Simulation summary

At the r2SCAN+U level, alpha-cobalt(II) pyrophosphate [P2_1/c, #14] shows a shear modulus μ of 56 GPa and a tensile modulus of 146 GPa.

According to r²SCAN, Ag2Si2Sm [I4/mmm, #139] has a ΔH_f of -0.46 eV atom⁻¹.

According to r²SCAN, CoPt6Ti [P4/mmm, #123] has a density of states at the Fermi level with spin-orbit coupling of 0.74 per eV per atom and a cohesive energy with SOC of 5.54 eV atom⁻¹.

According to HSE, B2H6Ra [R3m, #160] has a calculated band gap energy E_g of the free-standing monolayer of 5.46 eV.

According to HSE, Au2In2Sb [P-3m1, #164] (-1.5% uniaxial strain along [11-20]) has a lowest Γ-point phonon frequency excluding acoustic modes (imaginary reported as negative) of 48.38 cm⁻¹.

At the r2SCAN+rVV10 level, Ag2DyTbTe4 [Cmm2, #35] shows a V/N of 29.2 Å³ per atom.

At the HSE level, wurtzite-stannite copper cadmium germanium sulfide [Pmn2_1, #31] shows a calculated band gap of 1.72 eV. In the lab, it shows a band gap of 2.05 eV (orthorhombic wurtzite-like, quoted from earlier experiment).

According to r²SCAN, a vacant O site complexed with N replacing O (Va_O–N_O) in hafnium zirconate [Pc, #7] (an ordered alloy) (remark: a level of N_O–v_O may be missing) has a binding energy of the complex ((N_O–Va_O)[+3] formed from N_O[+1] + Va_O[+2], isolated defects minus complex) of 0.70 eV, a binding energy of the complex ((N_O–Va_O)[+1] formed from N_O[−1] + Va_O[+2], isolated defects minus complex) of 0.67 eV, a binding energy of the complex ((N_O–Va_O)[0] formed from N_O[−1] + Va_O[+1], isolated defects minus complex) of 0.40 eV, a binding energy of the complex ((N_O–Va_O)[−1] formed from N_O[−1] + Va_O[0], isolated defects minus complex) of 0.17 eV, a binding energy of the complex ((N_O–Va_O)[−2] formed from N_O[−1] + Va_O[−1], isolated defects minus complex) of -0.03 eV and a binding energy of the complex ((N_O–Va_O)[−3] formed from N_O[−1] + Va_O[−2], isolated defects minus complex) of -0.12 eV.

At the HSE level, the (111) face of BiO4Y [P2/c, #13] (terminated by half a layer of O over O, half a layer of O and O, from the bulk band edges) shows an E_vac − E_CBM of 5.84 eV.

At the r²SCAN level, wurtzite aluminium arsenide [P6_3mc, #186] shows a m_e* (∥ ab) of 0.33 m_0 and an electron effective mass along c of 0.29 m_0. In the lab, AlAs (F-43m) shows an electron mass of 0.34 m_e (300 K, density-of-states, per valley) and an electron mass of 0.35 m_e (density-of-states, approximate).

At the HSE06 + SOC level, p-type transport in B1 zinc(II) oxide shows a Seebeck coefficient (1e+18 cm⁻³ doping, 600 K) of 865 μV K⁻¹, a Seebeck coefficient (1e+19 cm⁻³ doping, 600 K) of 667 μV K⁻¹, a Seebeck coefficient (1e+20 cm⁻³ doping, 600 K) of 469 μV K⁻¹ and a Seebeck coefficient (1e+21 cm⁻³ doping, 600 K) of 272 μV K⁻¹.

According to r2SCAN shifted to the HSE06 gap, sodium bismuth tetrafluoride [P4/mmm, #123] has a RI at 589 nm (polarization ⊥ c) of 1.68 and a refractive index along the c axis at 589 nm of 1.66.

According to r²SCAN, La4NiPdN4 [Cmmm] (+3.6% biaxial strain in the (001) plane, other dimensions held) has a strain energy of 36.40 meV atom⁻¹ and a mean in-plane stress σ_∥ (positive = tensile) of 8.668 GPa.

At the r²SCAN level, the (011) face of weberite-type La3O7Ta [Cmcm, #63] (terminated by O over 2 O) shows a change in distance of the outermost O atoms from the slab midplane on relaxation of -0.16 Å.

At the r2SCAN+rVV10 level, the (110) surface of In2SeS2 [I41md] (ending in In over half a plane of S and Se) shows a surface energy of 0.57 J/m².

At the r2SCAN + SOC level, Cu2Te3Zr [C2/m, #12] (remark: The undoped crystal's own electrons and holes change the coefficient by 10 μV/K or more up to 10¹⁹ per cm³ at 300 K, up to 10²⁰ at 600 K and up to 10²⁰ at 900 K, and the second set's often at heavier doping and lower temperature too. Those values, of which some even have their sign reversed, hang on the overlap, and on giving electrons and holes the same relaxation time. r2SCAN can close a real gap. HSE06 gives these bands a gap of 0.19 eV) shows an intrinsic Seebeck coefficient at 300 K with DOS scattering of 65 μV K⁻¹, an intrinsic Seebeck coefficient at 600 K with DOS scattering of 43 μV K⁻¹ and an intrinsic Seebeck coefficient at 900 K with DOS scattering of 26 μV K⁻¹.

According to r²SCAN, AlIrSi2Sr [I-4m2, #119] has a density of states at the Fermi level with spin-orbit coupling of 0.30 per eV per atom.

According to r²SCAN, CoNi2Sc4 [R-3m, #166] has an average net Bader charge per Sc atom of 1.40 e, an average net Bader charge per Co atom of -1.43 e and an average net Bader charge per Ni atom of -2.08 e.

According to HSE06 + SOC, p-type transport in beta-strontium monoaluminate [P6_3, #173] has a Seebeck coefficient (1e+18 cm⁻³ doping, 900 K) of 795 μV K⁻¹, a Seebeck coefficient (1e+19 cm⁻³ doping, 900 K) of 596 μV K⁻¹, a Seebeck coefficient (1e+20 cm⁻³ doping, 900 K) of 398 μV K⁻¹ and a Seebeck coefficient (1e+21 cm⁻³ doping, 900 K) of 204 μV K⁻¹.

At the r2SCAN+rVV10 level, cadmium(II) selenide [P6_3mc, #186] (at 300 K) shows a lattice heat conductivity of 5.1 W/mK, a lattice thermal conductivity κ_l in the absence of isotopic disorder of 5.3 W/mK, a κ_lat (grain size 100 nm) of 2.7 W/mK, a phonon thermal diffusivity of 3.6 mm²/s, a C_V of 1.41 MJ/(m³ K) and a mode-heat-capacity-weighted average anharmonic linewidth as a percentage of frequency of 2.6. In experiments on CdSe (wurtzite, P63mc), the thermal conductivity is 6.2 W/(m K) (single crystal).

At the HSE level, Mg4Se3Te [R3m, #160] shows a calculated band gap of 2.46 eV.

At the r2SCAN+rVV10 level, CuRb2S2 [Immm, #71] shows a crystallographic density D_x of 3.88 g/cc, an E_compound − E_competing phases of 53 meV atom⁻¹ and an E_coh of 3.30 eV atom⁻¹.

At the GFN1-xTB (tight binding) level, NbS4W [P2/m, #10] shows a lowest Γ-point phonon frequency excluding acoustic modes (imaginary reported as negative) of -109.1 cm⁻¹.

According to r²SCAN, BiLaO8V2 [I-4m2, #119] has a V/N of 14.8 Å³ per atom.